DFT results

| Compound | Symmetry | System | Functional | Calculated smallest direct gap [eV] | experimental value |
|---|---|---|---|---|---|
| B1 strontium selenide | - | - | HSE06@PBE | 3.728 | smallest direct gap 4.47 eV (single crystal, optical spectra) |
| tetragonal Be2N2Sr | #140 | - | WC | 2.040 | - |
| HfGeO4 | I41/a | (001) surface, 7.9 Å film | PBE0@PBE | 6.300 | - |
| rhombohedral InF3 (indium(III) fluoride) | #167 | - | GGA-PBE | 4.049 | band gap 8.2 eV |
| trigonal ordered CdS0.5Te0.5 | #156 | - | PBE0 | 1.398 | - |
| GaBO3 | R-3c | on the lattice of LuBO3 | HSE06@PBE | 2.897 | - |
| NaSbSe2 | R-3m | - | HSE | 1.424 | NaSbSe2 (Fm-3m): band gap 1.3 eV (298 K, approximate) |
| rocksalt lithium chloride | - | - | HSE03 | 7.693 | band gap 9.4 eV |
| rhombohedral NaO2Tl | #166 | at p = 3 GPa | MS2 | 0.958 | - |
| tetragonal BaCu2Se2 | #139 | (001) plane strained biaxially by -1.5% | HSEsol | 1.268 | unstrained BaCu2Se2 (Pnma): band gap 1.63 eV (diffuse reflectance) |
| CdTe (cadmium telluride) | - | (001) plane strained biaxially by +0.5% | PW91 | 0.661 | unstrained CdTe (zincblende, F-43m): band gap 1.56 eV (300 K) |
| zinc-blende AlAs | F-43m | +1.5% uniaxial strain along [001] | GGA-PBE | 1.675 | unstrained AlAs (zincblende, F-43m): smallest direct gap 3.14 eV (300 K, transmission) |